Q: What does DFT (PBEsol) give for Cu4Br3Cl (P-43m)?
A: The energy of formation is -0.35 eV/atom.

Q: What does rev-vdW-DF2 give for defect chalcopyrite MgGa2Se4?
A: The energy of formation is -0.78 eV/atom.

Task: estimate the r2SCAN meta-GGA result for trigonal TlCrSe2 (P-3m1).
Answer: energy of formation -0.72 eV/atom

Task: estimate the r2SCAN meta-GGA result for orthorhombic TiTaB4 (Pmma).
Answer: energy of formation -0.93 eV/atom

Task: estimate the r²SCAN+rVV10 result for rock salt SiTe.
Answer: energy of formation 0.25 eV/atom

Q: What does r²SCAN0 give for elpasolite K2NaScF6 (Fm-3m)?
A: The energy of formation is -3.66 eV/atom.

Task: estimate the DFT (PBE) result for matlockite-type CaFI (P4/nmm).
Answer: energy of formation -2.84 eV/atom

Task: estimate the PET-OMAD-S (machine-learned potential) result for cubic ordered Rb0.25Na0.75Br (Pm-3m).
Answer: energy of formation -1.64 eV/atom

Q: What does DFT (PBE) give for cubic ZrP2 (Pa-3)?
A: The energy of formation is -0.53 eV/atom.

Task: estimate the HSE06 hybrid DFT result for Na2HgI4 (P-4m2).
Answer: energy of formation -0.88 eV/atom

Task: estimate the r2SCAN meta-GGA result for trigonal Rb6Po2S (P-3m1).
Answer: energy of formation -1.11 eV/atom

Task: estimate the r²SCAN+rVV10 result for SnCl3 (P312).
Answer: energy of formation -1.18 eV/atom

Q: What does r2SCAN meta-GGA give for Sr8Fe2O7N2 (C2/m)?
A: The energy of formation is -2.27 eV/atom.

Q: What does r2SCAN meta-GGA give for YBiO2Te (I4mm)?
A: The energy of formation is -2.10 eV/atom.

Q: What does r²SCAN+U give for monoclinic Li2CoAlO4 (C2/m)?
A: The energy of formation is -2.38 eV/atom.

Task: estimate the r2SCAN meta-GGA result for tetragonal Ba2AuInO4 (P4/mmm).
Answer: energy of formation -2.10 eV/atom

Q: What does r2SCAN meta-GGA give for NaTaW2S6 (P-62m)?
A: The energy of formation is -1.14 eV/atom.

Task: estimate the r2SCAN meta-GGA result for trigonal Cs3AcAsO3(AsO4) (P3m1).
Answer: energy of formation -2.18 eV/atom

Task: estimate the r2SCAN meta-GGA result for tetragonal HfZr2O6 (I41/amd).
Answer: energy of formation -3.72 eV/atom

Q: What does r2SCAN meta-GGA give for monoclinic CrO(AsO4) (Cc)?
A: The energy of formation is -1.53 eV/atom.

Task: estimate the r2SCAN meta-GGA result for triclinic NbIr4ZnB4 (P1).
Answer: energy of formation -0.30 eV/atom

Task: estimate the r2SCAN meta-GGA result for La2Cu (C2/m).
Answer: energy of formation -0.09 eV/atom

Task: estimate the r2SCAN meta-GGA result for HfCo2NiSi4 (Pm).
Answer: energy of formation -0.36 eV/atom

Q: What does DFT (PBE) give for Ca2Pd9B6 (P6/mmm)?
A: The energy of formation is -0.28 eV/atom.

Task: estimate the PET-OMat-S (machine-learned potential) result for tetragonal CoGa3 (P4/mmm).
Answer: energy of formation -0.09 eV/atom
Experimentally, CoGa3 (P42/mnm) has a formation enthalpy of -117.6 kJ/mol (powder, 298 K, direct synthesis calorimetry).

Q: What does r2SCAN meta-GGA give for cubic Ir2ZnGe (Fm-3m)?
A: The energy of formation is -0.20 eV/atom.

Task: estimate the DFT (PBE) result for orthorhombic AuReO4 (Cmcm).
Answer: energy of formation -1.16 eV/atom

Task: estimate the DFT-LDA result for monoclinic BiSbAsPO8 (Pm) (remark: doubtful: it includes the strain energy of another functional's geometry).
Answer: energy of formation -1.92 eV/atom

Q: What does r²SCAN+rVV10 give for trigonal Zn2AlAsTe2 (P3m1)?
A: The energy of formation is -0.52 eV/atom.

Q: What does rev-vdW-DF2 give for PbNbS2 (P63/mmc)?
A: The energy of formation is -0.98 eV/atom.

Task: estimate the r2SCAN meta-GGA result for tetragonal YThC4 (P4/mmm).
Answer: energy of formation -0.33 eV/atom

Task: estimate the r2SCAN meta-GGA result for tetragonal HfTiPd4Pt2 (I4/mmm).
Answer: energy of formation -0.87 eV/atom